Simulation summary

With HSE06 hybrid DFT, we obtain for a B(Ga)-F(i) pair in wurtzite gallium nitride (P63mc) (remark: B_Ga–F_i(+1) can rearrange into a lower defect; B_Ga–F_i can rearrange into a lower defect; the host may rearrange around B_Ga–F_i(+1)) a spin magnetic moment in the +1 charge state of 2 μ_B.

Calculations on zinc aluminate (111) (Fd-3m) on a neodymium orthoborate (011) (Pnma) substrate with r2SCAN+rVV10 with HSE06 band edges (remark: 4f levels left out) yield a valence band offset ΔEv (positive if lower in the substrate) of 0.694 eV and a conduction band offset ΔEc (positive if lower in the substrate) of 0.310 eV.

With MACE-MPA-0 (machine-learned potential), we obtain for ZrCr5Ga2 (P-4m2) an atomic volume of 13.7 Å³/atom.

With r2SCAN meta-GGA, we obtain for tetragonal Sr2La4Sn3O2 (I4/mmm) a ρλ figure of merit along the worst transport axis of 297 ×10⁻¹⁶ Ω m².

With HSE06 hybrid DFT, we obtain for a neutral Li vacancy in Li3BaTa4O12 (Im-3) (40-atom cell, from the pure elements) (remark: doubtful: it includes the strain energy of another functional's geometry) an E_f of 1.23 eV.

Measurements on GeO2 (P3121) find a formation enthalpy of -550 kJ/mol (298 K, thermochemical tables). Calculations on α-quartz germanium dioxide with revTPSS yield a formation energy from the elements of -1.60 eV/atom.

With r2SCAN meta-GGA, we obtain for D019 Ti3Ga (P63/mmc) a bare conduction-electron plasma energy Ep of 2.47 eV, a lowest bare plasma energy over all polarisations of 1.95 eV, an energy of the lowest plasmon mode of 16.19 eV, a fraction of incident sunlight absorbed by an opaque specimen of 41 %, a visible light transmittance of a 10 nm film of 21 % and a hyperbolic window width of 0.00 eV.

Calculations on Y2MoO6 (100) (C2/c)/cadmium cyanamide (01-12) (R-3m) with r2SCAN+rVV10 yield a W_sep of 0.85 J/m², a minimum distance across the interface d_min of 2.24 angstrom and an interface dipole Δ of 0.74 eV.

With PBEsol+DMFT, we obtain for orthorhombic MoAu (Pmmn) (cell parameters taken from TaAu) a long-time d-shell moment in the paramagnet (maximum over sites) of 0.183 μ_B, a maximum equal-time d-shell moment of 1.810 μ_B and a quasiparticle mass enhancement of 1.158.

Calculations on monoclinic Zn3SeS2 (Cc) with HSE06 hybrid DFT yield a computed direct band gap of 3.04 eV.

Calculations on V(Sr)^{×} in monoclinic Sr2Bi2O2Te3 (C2/m) (Sr-rich regime) with r2SCAN+rVV10 yield an unrelaxed formation energy E_f of 7.25 eV.

With r2SCAN meta-GGA, we obtain for tetragonal Ni4Rh5 (I4/mmm) a CIELAB lightness L* of 89, an a* (CIELAB colour) of 0.00, a color parameter b* of 2 and a C* (CIELAB color) of 2.

With r2SCAN with HSE06 band edges, we obtain for H(i) in monoclinic tantalum pentoxide (Cm) (at the chemical potential limit most favorable to the defect) (remark: further charges may be stable) a formation energy at the VBM for charge state +1 of -2.46 eV.

Calculations on orthorhombic DyAuAl (Pnma) with r2SCAN meta-GGA yield a shear modulus of 50 GPa and an elastic modulus of 129 GPa.

Calculations on monoclinic TiSnPtTe6 (Cm) (biaxially strained by -1.2% in the (010) plane) with r2SCAN+rVV10 yield an atomic volume of 28.7 Å³/atom.

Calculations on tetragonal CaCo2Si2 (I4/mmm) (biaxially strained by -1.2% in the (001) plane) with HSE06 hybrid DFT yield a computed Eg of 0.00 eV.

With r2SCAN meta-GGA, we obtain for hexagonal CaNi2Al3 (P6/mmm) a C_abs/V of a small sphere in water (400–700 nm) of 17 μm²/μm³ and a C_abs/V of a small sphere in water (700–1350 nm) of 9.0 μm²/μm³.

With r2SCAN with HSE06 band edges, we obtain for H(i) in monoclinic AuAsO4 (C2/c) a number of singly occupied orbitals in the +1 charge state of 0.00, a number of singly occupied orbitals in the 0 charge state of 1 and a number of singly occupied orbitals in the -1 charge state of 0.00.

Calculations on the trigonal ordered CdTe0.2Se0.8(11-20) surface (P3m1) (Cd5TeSe4 termination above Cd5TeSe4, from the bulk band edges) with r2SCAN+rVV10 yield a surface ionization potential of 5.31 eV.

Calculations on Fr2S3 (Cmc21) with r2SCAN+rVV10 yield an atomic volume of 35.1 Å³/atom.

Calculations on tetragonal WCu4 (I4/mmm) with r2SCAN meta-GGA (remark: without LO-TO splitting) yield a highest-frequency Γ mode without LO–TO splitting of 246 cm^-1.

With r2SCAN meta-GGA, we obtain for rhombohedral CaBi(BO3)2 (R-3) an elastic stiffness constant C15 of -4.3 GPa.

Calculations on Ba2HgSe2F2 (P-4m2) with DFT (PBEsol) yield a formation energy from the elements of -2.35 eV/atom.

With r2SCAN meta-GGA, we obtain for monoclinic V2Pd8Sb (C2/m) a density of states at the Fermi level of 0.64 per eV per atom.

Calculations on monoclinic Nd5As4O12Cl3 (P2/c) with r2SCAN meta-GGA yield an elastic stiffness constant C44 of 38.5 GPa, an elastic stiffness constant C55 of 32.7 GPa, an elastic stiffness constant C66 of 47.4 GPa, an elastic stiffness constant C15 of -18.6 GPa, an elastic stiffness constant C25 of -8.8 GPa and an elastic stiffness constant C35 of -17.5 GPa.

Calculations on tetragonal LaCm4N5 (I4) with r2SCAN meta-GGA yield a density of states at the Fermi level of 0.031 per eV per atom.

With r2SCAN meta-GGA, we obtain for cubic NaCeRhH6 (F-43m) a H 1s PDOS per atom integrated over occupied states of 1.2 and a band center ε_1s − EF of occupied H states of -5.66 eV.

With RPBE, we obtain for the CsCl-type RhBe(110) surface an E_ads(N) from RPBE of -0.03 eV, an E_ads(O) from RPBE of -0.45 eV and a difference in energy of adsorption (N minus O) at the GGA-RPBE level of 0.42 eV.

With r2SCAN meta-GGA, we obtain for monoclinic Sr2Cu2Zn3 (C2/m) an elastic stiffness constant C46 of 6.8 GPa.

Calculations on amorphous As17Se19Te64 with r2SCAN+rVV10 (remark: a learned potential made the glass) yield a density ρ of 5.38 g/cm³.

With r2SCAN meta-GGA, we obtain for tetragonal CZTS (I-4) a percentage change in lattice constant a for a volume change of 1% of 0.34 and an axial strain εc (%) at a volume strain of 1% of 0.32.

Calculations on monoclinic PtAgAu (C2/m) with r2SCAN meta-GGA yield a C_abs/V of a small sphere in water (400–700 nm) of 18 μm²/μm³ and a C_abs/V of a small sphere in water (700–1350 nm) of 5.2 μm²/μm³.